Simulation summary

ZrRhIrIn [I-4m2] by r2SCAN meta-GGA => energy above hull 0.0 meV/atom, cohesive energy 5.96 eV/atom, states at Fermi level 0.25 per eV per atom, unenhanced Sommerfeld coefficient 2.32 mJ/(mol K²), density 12.25 g/cm³, formation energy with spin-orbit coupling -0.790 eV/atom
iron diarsenide (FeAs2) [No. 58], at 8 GPa by r2SCAN meta-GGA => lowest optical phonon at the zone centre (negative if imaginary) 140.1 cm⁻¹, mean linear thermal expansion coefficient at 300 K 6.064 10⁻⁶/K, mean Grüneisen parameter at 300 K 1.322, heat capacity at constant pressure at 300 K 66.69 J/(mol K), entropy at 298.15 K 71.16 J/(mol K) [experiment: FeAs2 (Pnnm) at ambient pressure: standard entropy 80.1 J/(mol K) (298.15 K, evaluated compilation); FeAs2 (loellingite, Pnnm) at ambient pressure: heat capacity 70.83 J/(mol K) (298 K)]
magnesium orthovanadate (Mg3V2O8) [No. 64] by r2SCAN meta-GGA => vibrational entropy (50 K) 5 J/(mol K), vibrational entropy (100 K) 34 J/(mol K), vibrational entropy (200 K) 120 J/(mol K), vibrational entropy (298 K) 202 J/(mol K), vibrational entropy (600 K) 387 J/(mol K), vibrational entropy (1000 K) 542 J/(mol K)
Y2GeTe4 [No. 12] by r2SCAN+rVV10 => isochoric heat capacity (50 K) 91.7 J/(mol K), isochoric heat capacity (100 K) 143.5 J/(mol K), isochoric heat capacity (200 K) 165.9 J/(mol K), isochoric heat capacity (298 K) 170.8 J/(mol K), isochoric heat capacity (600 K) 173.6 J/(mol K), isochoric heat capacity (1000 K) 174.3 J/(mol K)
LaY2GaO6 [No. 36] by PET-MAD, harmonic, on a structure that the potential relaxed and DFT didn't => ratio of the lowest phonon gap's upper edge to its lower (1 if there is no gap) by a learned potential 1, zero-point energy by a learned potential 58.3 meV per atom, vibrational entropy at 298 K by a learned potential 216 J/(mol K)
RhPt2Ni2Al5 [P4/mmm] by PBEsol+DMFT => electronic heat capacity coefficient γ 8.38 mJ/(mol K²)
amorphous lanthanum aluminum zirconium oxide (La0.56Al0.33Zr0.11O1.555) by r2SCAN+rVV10 (remark: a learned potential made the glass) => vibrational entropy at 300 K 2.63 k_B per atom, zero-point energy 64.6 meV/atom
Hf2Ti3Bi2 [No. 12] by r2SCAN meta-GGA => energy above hull 20 meV/atom, cohesive energy 4.66 eV/atom, states at Fermi level 0.50 per eV per atom, unenhanced Sommerfeld coefficient 8.26 mJ/(mol K²), density 10.19 g/cm³, formation energy with spin-orbit coupling -0.158 eV/atom
RbFeCoP2 [No. 119] by r2SCAN meta-GGA => energy above hull 13 meV/atom, cohesive energy 3.91 eV/atom, states at Fermi level 0.15 per eV per atom, unenhanced Sommerfeld coefficient 1.75 mJ/(mol K²), density 4.50 g/cm³
RuCoNiAl3 [No. 156] by PBEsol+DMFT => electronic heat capacity coefficient γ 9.288 mJ/(mol K²)
amorphous silicon aluminum strontium oxide (Si0.58Al0.33Sr0.09O1.745) by r2SCAN+rVV10 (remark: a learned potential made the glass) => vibrational entropy at 300 K 1.79 k_B per atom, zero-point energy 97.0 meV/atom
amorphous hafnium tantalum silicon oxide (Hf0.4Ta0.35Si0.25O2.175) by r2SCAN+rVV10 (remark: a learned potential made the glass) => vibrational entropy at 300 K 2.27 k_B per atom, zero-point energy 78.2 meV/atom
niobium arsenide (NbAs) [No. 109] by PBEsol+DMFT at 600 K with a fixed double counting, paramagnetic => paramagnet's gap by DMFT 0.0 eV, mass enhancement by DMFT 1.09, electronic heat capacity coefficient γ by DMFT, per formula unit 0.4 mJ/(mol K²), largest instantaneous local moment along one axis by DMFT 1.73 μB, paramagnet's largest lasting local moment along one axis by DMFT 0.02 μB [experiment: band gap 0 eV (metallic, no gap), Sommerfeld coefficient 0.09 mJ/(mol K²) (below 7 K, by thermal relaxation calorimetry, on three single crystals together)]
ordered LaCo2Sb1.5As0.5 [No. 38] by PBEsol+DMFT => electronic heat capacity coefficient γ 41.325 mJ/(mol K²)
vanadium tetraphosphide (VP4) [No. 15] by r2SCAN meta-GGA => isochoric heat capacity (50 K) 9.5 J/(mol K), isochoric heat capacity (100 K) 38.5 J/(mol K), isochoric heat capacity (200 K) 83.5 J/(mol K), isochoric heat capacity (298 K) 102.5 J/(mol K), isochoric heat capacity (600 K) 118.5 J/(mol K), isochoric heat capacity (1000 K) 122.5 J/(mol K)
BaMgZn4Al2 [No. 166] by r2SCAN meta-GGA => energy above hull 110 meV/atom, cohesive energy 2.24 eV/atom, states at Fermi level 0.34 per eV per atom, unenhanced Sommerfeld coefficient 6.40 mJ/(mol K²), density 4.76 g/cm³